formula  symmetry  case  theory  result  lab value
trigonal Ga₂BP₃  P3m1  -  PET-OMAD-S (machine-learned potential)  min. optical phonon freq. at Γ (imag. as negative) 73.52 cm-1; average linear thermal expansion coefficient at 300 K 4.203 ppm/K; basal-plane linear expansion coefficient α⊥ at 300 K 4.891 ppm/K; αc at 300 K 2.826 ppm/K; overall Grueneisen parameter (T = 300 K) 0.620; Cp(300 K) 122.10 J/(mol K)  -
tetragonal Ag₄Sc  I4/m  -  PBEsol  min. optical phonon freq. at Γ (imag. as negative) 108.4 cm-1; average linear thermal expansion coefficient at 300 K 15.18 ppm/K; overall Grueneisen parameter (T = 300 K) 2.187; Cp(300 K) 124.90 J/(mol K); third-law entropy at 298.15 K 192.45 J/(mol K)  -
tetragonal SnSi₃  P4̄m2  -  PET-OMAD-S (machine-learned potential)  min. optical phonon freq. at Γ (imag. as negative) 84.42 cm-1; average linear thermal expansion coefficient at 300 K 3.249 ppm/K; overall Grueneisen parameter (T = 300 K) 0.452; Cp(300 K) 85.84 J/(mol K); third-law entropy at 298.15 K 106.36 J/(mol K)  -
tetragonal CoTa₂  I4/mcm  -  PET-OMAD-S (machine-learned potential)  min. optical phonon freq. at Γ (imag. as negative) 96.07 cm-1; average linear thermal expansion coefficient at 300 K 7.929 ppm/K; overall Grueneisen parameter (T = 300 K) 1.875; Cp(300 K) 72.36 J/(mol K); third-law entropy at 298.15 K 107.76 J/(mol K)  -
tetragonal AlTiN₂  P4̄m2  -  PBEsol  min. optical phonon freq. at Γ (imag. as negative) 250.3 cm-1; average linear thermal expansion coefficient at 300 K 3.781 ppm/K; overall Grueneisen parameter (T = 300 K) 0.844; Cp(300 K) 73.20 J/(mol K); third-law entropy at 298.15 K 62.68 J/(mol K)  -
rhombohedral Al₂NP  R3̄m  -  PET-OMAD-S (machine-learned potential)  min. optical phonon freq. at Γ (imag. as negative) 229.5 cm-1; average linear thermal expansion coefficient at 300 K 12.19 ppm/K; basal-plane linear expansion coefficient α⊥ at 300 K 16.09 ppm/K; αc at 300 K 4.398 ppm/K; overall Grueneisen parameter (T = 300 K) 1.986; Cp(300 K) 84.24 J/(mol K)  -
rhombohedral AlGaSb₂  R3m  -  PBEsol  min. optical phonon freq. at Γ (imag. as negative) 44.44 cm-1; average linear thermal expansion coefficient at 300 K 5.668 ppm/K; basal-plane linear expansion coefficient α⊥ at 300 K 5.549 ppm/K; αc at 300 K 5.907 ppm/K; overall Grueneisen parameter (T = 300 K) 0.672; Cp(300 K) 93.48 J/(mol K)  -
cubic Cu₂LiSi  Fm3̄m  -  PET-OMAD-S (machine-learned potential)  min. optical phonon freq. at Γ (imag. as negative) 130.9 cm-1; average linear thermal expansion coefficient at 300 K 19.83 ppm/K; overall Grueneisen parameter (T = 300 K) 2.036; Cp(300 K) 90.52 J/(mol K); third-law entropy at 298.15 K 111.12 J/(mol K)  -
tetragonal Al₂InSbAs₂  I4̄m2  -  PBEsol  min. optical phonon freq. at Γ (imag. as negative) 57.43 cm-1; average linear thermal expansion coefficient at 300 K 4.460 ppm/K; overall Grueneisen parameter (T = 300 K) 0.559; Cp(300 K) 137.94 J/(mol K); third-law entropy at 298.15 K 200.88 J/(mol K)  -
C15 Ni₂Hf  -  -  PBEsol  min. optical phonon freq. at Γ (imag. as negative) 88.20 cm-1; average linear thermal expansion coefficient at 300 K 12.48 ppm/K; overall Grueneisen parameter (T = 300 K) 2.463; Cp(300 K) 73.68 J/(mol K); third-law entropy at 298.15 K 107.40 J/(mol K)  -
hcp Mg  P63/mmc  -  PBEsol  min. optical phonon freq. at Γ (imag. as negative) 127.7 cm-1; average linear thermal expansion coefficient at 300 K 22.84 ppm/K; basal-plane linear expansion coefficient α⊥ at 300 K 21.02 ppm/K; αc at 300 K 26.48 ppm/K; overall Grueneisen parameter (T = 300 K) 1.485; Cp(300 K) 24.48 J/(mol K)  linear thermal expansion coefficient = 24.8 10⁻⁶/K (hcp, polycrystal, 298 K), linear thermal expansion coefficient = 25 10⁻⁶/K (single crystal, in the basal plane), linear thermal expansion coefficient = 26.4 10⁻⁶/K (hcp, single crystal, along c, 293 to 373 K), Grüneisen parameter = 1.48, heat capacity = 24.89 J/(mol K) (hcp, 298.15 K)
rutile osmium(IV) oxide (OsO2)  -  -  PET-OMAD-S (machine-learned potential)  min. optical phonon freq. at Γ (imag. as negative) 153.6 cm-1; average linear thermal expansion coefficient at 300 K 2.577 ppm/K; overall Grueneisen parameter (T = 300 K) 0.765; Cp(300 K) 54.24 J/(mol K); third-law entropy at 298.15 K 52.50 J/(mol K)  linear thermal expansion coefficient = 0 10⁻⁶/K (rutile, along c, 298 K), heat capacity = 57.09 J/(mol K) (tetragonal, 298 K), standard entropy = 49.8 J/(mol K) (298.15 K)
tetragonal Ag₂SrGe₂  I4/mmm  -  PBEsol  min. optical phonon freq. at Γ (imag. as negative) 60.16 cm-1; average linear thermal expansion coefficient at 300 K 17.52 ppm/K; overall Grueneisen parameter (T = 300 K) 1.956; Cp(300 K) 125.60 J/(mol K); third-law entropy at 298.15 K 207.95 J/(mol K)  -
tetragonal SnGeO₄  I4₁/a  -  PET-OMAD-S (machine-learned potential)  min. optical phonon freq. at Γ (imag. as negative) 113.6 cm-1; average linear thermal expansion coefficient at 300 K 7.702 ppm/K; overall Grueneisen parameter (T = 300 K) 1.403; Cp(300 K) 111.66 J/(mol K); third-law entropy at 298.15 K 107.22 J/(mol K)  -
hexagonal hafnium diboride (HfB2)  -  -  PET-OMAD-S (machine-learned potential)  min. optical phonon freq. at Γ (imag. as negative) 417.6 cm-1; average linear thermal expansion coefficient at 300 K 5.122 ppm/K; basal-plane linear expansion coefficient α⊥ at 300 K 3.021 ppm/K; αc at 300 K 9.325 ppm/K; overall Grueneisen parameter (T = 300 K) 1.210; Cp(300 K) 50.58 J/(mol K)  linear thermal expansion coefficient = 5.3 10⁻⁶/K (ceramic, mean up to the given temperature), linear thermal expansion coefficient = 6.39 10⁻⁶/K (polycrystal, in the basal plane, 298 to 1023 K, high-temperature X-ray diffraction), linear thermal expansion coefficient = 6.81 10⁻⁶/K (polycrystal, along c, 298 to 1023 K, high-temperature X-ray diffraction), heat capacity = 49.45 J/(mol K) (298 K)
cubic Rh₃Ti  Pm3̄m  -  PBEsol  min. optical phonon freq. at Γ (imag. as negative) 173.7 cm-1; average linear thermal expansion coefficient at 300 K 8.208 ppm/K; overall Grueneisen parameter (T = 300 K) 2.211; Cp(300 K) 97.44 J/(mol K); third-law entropy at 298.15 K 122.04 J/(mol K)  -
AlB2-type zirconium boride (ZrB2)  P6/mmm  at 10 GPa  PET-OMAD-S (machine-learned potential)  min. optical phonon freq. at Γ (imag. as negative) 470.3 cm-1; average linear thermal expansion coefficient at 300 K 5.540 ppm/K; basal-plane linear expansion coefficient α⊥ at 300 K 4.294 ppm/K; αc at 300 K 8.032 ppm/K; overall Grueneisen parameter (T = 300 K) 1.545; Cp(300 K) 48.06 J/(mol K)  ZrB2 (AlB2 type, P6/mmm) at ambient pressure: heat capacity = 48.37 J/(mol K) (298 K); ZrB2 (P6/mmm) at ambient pressure: linear thermal expansion coefficient = 5.9 10⁻⁶/K (300 to 1300 K); ZrB2 (hexagonal, P6/mmm) at ambient pressure: linear thermal expansion coefficient = 6.8 10⁻⁶/K (in the basal plane, 298 to 1273 K), linear thermal expansion coefficient = 5.9 10⁻⁶/K (along c, 298 to 1273 K)
hexagonal Zn₅Sr  P6/mmm  -  PBEsol  min. optical phonon freq. at Γ (imag. as negative) 94.52 cm-1; average linear thermal expansion coefficient at 300 K 21.78 ppm/K; basal-plane linear expansion coefficient α⊥ at 300 K 25.09 ppm/K; αc at 300 K 15.16 ppm/K; overall Grueneisen parameter (T = 300 K) 1.883; Cp(300 K) 151.92 J/(mol K)  -
tetragonal silicon(IV) selenide (SiSe2)  P4₁2₁2  -  PBEsol  min. optical phonon freq. at Γ (imag. as negative) 38.23 cm-1; average linear thermal expansion coefficient at 300 K 16.98 ppm/K; overall Grueneisen parameter (T = 300 K) 0.746; Cp(300 K) 67.86 J/(mol K); third-law entropy at 298.15 K 102.81 J/(mol K)  SiSe2 (phase not stated): standard entropy = 94.2 J/(mol K) (298 K)
antiperovskite Sr₃NBi  -  -  PET-OMAD-S (machine-learned potential)  min. optical phonon freq. at Γ (imag. as negative) 71.56 cm-1; average linear thermal expansion coefficient at 300 K 17.77 ppm/K; overall Grueneisen parameter (T = 300 K) 1.764; Cp(300 K) 121.45 J/(mol K); third-law entropy at 298.15 K 204.60 J/(mol K)  -
hexagonal lanthanum monoiodide (LaI)  P6₃/mmc  -  PBEsol  min. optical phonon freq. at Γ (imag. as negative) 86.45 cm-1; average linear thermal expansion coefficient at 300 K 15.12 ppm/K; basal-plane linear expansion coefficient α⊥ at 300 K 13.97 ppm/K; αc at 300 K 17.42 ppm/K; overall Grueneisen parameter (T = 300 K) 1.779; Cp(300 K) 50.94 J/(mol K)  -
Heusler InCu₂Sc  Fm3̄m  -  PET-OMAD-S (machine-learned potential)  min. optical phonon freq. at Γ (imag. as negative) 118.6 cm-1; average linear thermal expansion coefficient at 300 K 16.66 ppm/K; overall Grueneisen parameter (T = 300 K) 2.015; Cp(300 K) 98.12 J/(mol K); third-law entropy at 298.15 K 146.64 J/(mol K)  -
L12 Pd₃Sc  Pm3̄m  -  PBEsol  min. optical phonon freq. at Γ (imag. as negative) 140.2 cm-1; average linear thermal expansion coefficient at 300 K 11.15 ppm/K; overall Grueneisen parameter (T = 300 K) 2.155; Cp(300 K) 98.80 J/(mol K); third-law entropy at 298.15 K 138.76 J/(mol K)  -
tetragonal LiKSe  P4/nmm  -  PET-OMAD-S (machine-learned potential)  min. optical phonon freq. at Γ (imag. as negative) 89.95 cm-1; average linear thermal expansion coefficient at 300 K 29.79 ppm/K; basal-plane linear expansion coefficient α⊥ at 300 K 25.10 ppm/K; αc at 300 K 39.16 ppm/K; overall Grueneisen parameter (T = 300 K) 1.351; Cp(300 K) 72.03 J/(mol K)  -
Cu3Au-type PbPt₃  -  -  PET-OMAD-S (machine-learned potential)  min. optical phonon freq. at Γ (imag. as negative) 83.34 cm-1; average linear thermal expansion coefficient at 300 K 14.21 ppm/K; overall Grueneisen parameter (T = 300 K) 3.287; Cp(300 K) 101.96 J/(mol K); third-law entropy at 298.15 K 185.08 J/(mol K)  -
L10 GaTi  -  -  PET-OMAD-S (machine-learned potential)  min. optical phonon freq. at Γ (imag. as negative) 192.9 cm-1; average linear thermal expansion coefficient at 300 K 11.25 ppm/K; overall Grueneisen parameter (T = 300 K) 1.505; Cp(300 K) 47.14 J/(mol K); third-law entropy at 298.15 K 59.58 J/(mol K)  -
trigonal Zn₂CdSe₂Te  P3m1  -  PBEsol  min. optical phonon freq. at Γ (imag. as negative) 33.55 cm-1; average linear thermal expansion coefficient at 300 K 6.480 ppm/K; basal-plane linear expansion coefficient α⊥ at 300 K 7.303 ppm/K; αc at 300 K 4.836 ppm/K; overall Grueneisen parameter (T = 300 K) 0.696; Cp(300 K) 144.24 J/(mol K)  -
orthorhombic carborundum (SiC)  Imm2  -  PBEsol  min. optical phonon freq. at Γ (imag. as negative) 301.8 cm-1; average linear thermal expansion coefficient at 300 K 2.155 ppm/K; overall Grueneisen parameter (T = 300 K) 0.562; Cp(300 K) 29.32 J/(mol K); third-law entropy at 298.15 K 20.26 J/(mol K)  SiC (hexagonal α, P63mc): standard entropy = 16.48 J/(mol K) (298 K); SiC (hexagonal, P63mc): heat capacity = 26.7 J/(mol K) (298 K); SiC (phase not stated): Grüneisen parameter = 0.76 (high-temperature value, thermal expansion); SiC (α, P63mc): linear thermal expansion coefficient = 4.2 10⁻⁶/K (298 to 973 K, pressureless-sintered dense commercial ceramic)
rhombohedral InNaSe₂  R3̄m  -  PBEsol  min. optical phonon freq. at Γ (imag. as negative) 93.52 cm-1; average linear thermal expansion coefficient at 300 K 20.08 ppm/K; basal-plane linear expansion coefficient α⊥ at 300 K 16.39 ppm/K; αc at 300 K 27.48 ppm/K; overall Grueneisen parameter (T = 300 K) 1.468; Cp(300 K) 99.16 J/(mol K)  -
defect chalcopyrite HgGa2Te4  I-4  -  PBEsol  min. optical phonon freq. at Γ (imag. as negative) 42.22 cm-1; average linear thermal expansion coefficient at 300 K 9.913 ppm/K; overall Grueneisen parameter (T = 300 K) 0.715; Cp(300 K) 170.24 J/(mol K); third-law entropy at 298.15 K 316.54 J/(mol K)  -
trigonal Cd₃Pd₂  P3̄m1  -  PET-OMAD-S (machine-learned potential)  min. optical phonon freq. at Γ (imag. as negative) 81.69 cm-1; average linear thermal expansion coefficient at 300 K 16.83 ppm/K; overall Grueneisen parameter (T = 300 K) 2.408; Cp(300 K) 125.55 J/(mol K); third-law entropy at 298.15 K 216.40 J/(mol K)  -
rhombohedral silver antimony ditelluride (AgSbTe2)  R3̄m  -  PBEsol  min. optical phonon freq. at Γ (imag. as negative) 74.83 cm-1; average linear thermal expansion coefficient at 300 K 19.30 ppm/K; overall Grueneisen parameter (T = 300 K) 2.314; Cp(300 K) 103.04 J/(mol K); third-law entropy at 298.15 K 197.16 J/(mol K)  AgSbTe2 (Fm-3m): standard entropy = 204.6 J/(mol K) (298 K, EMF); AgSbTe2 (alloy, Fm-3m): Grüneisen parameter = 2.05 (300 K, thermodynamic); AgSbTe2 (disordered rock salt, Fm-3m): heat capacity = 105 J/(mol K) (ceramic, 295 K, differential scanning calorimetry)